SrCa3Si2 [Pmc21] by r²SCAN -> mean electronic permittivity 12.37
KAg2AsO4 [I-42m] by r²SCAN -> mean electronic permittivity 3.76
niobium(IV) oxide [P2₁/c] by r²SCAN -> mean electronic permittivity 10.70, mean static permittivity 28.6, mean polar phonon 62 meV, mean phonon 45 meV; vs observed: NbO2 (low-temperature phase (distorted rutile), I41/a): static permittivity = 28 (in the basal plane, 298 K, IR reflectance oscillator fit); NbO2 (low-temperature tetragonal, I41/a): electronic permittivity = 7.4 (along c, 298 K, IR reflectance oscillator fit)
copper zinc tin sulphide [I4̄2m] by r²SCAN -> mean electronic permittivity 9.40; vs observed: Cu2ZnSnS4 (I-4): electronic permittivity = 7.2 (room-temperature ellipsometry)
Sb2TeS5 [Cmcm] by r2SCAN+rVV10 and r2SCAN -> mean electronic permittivity 16.13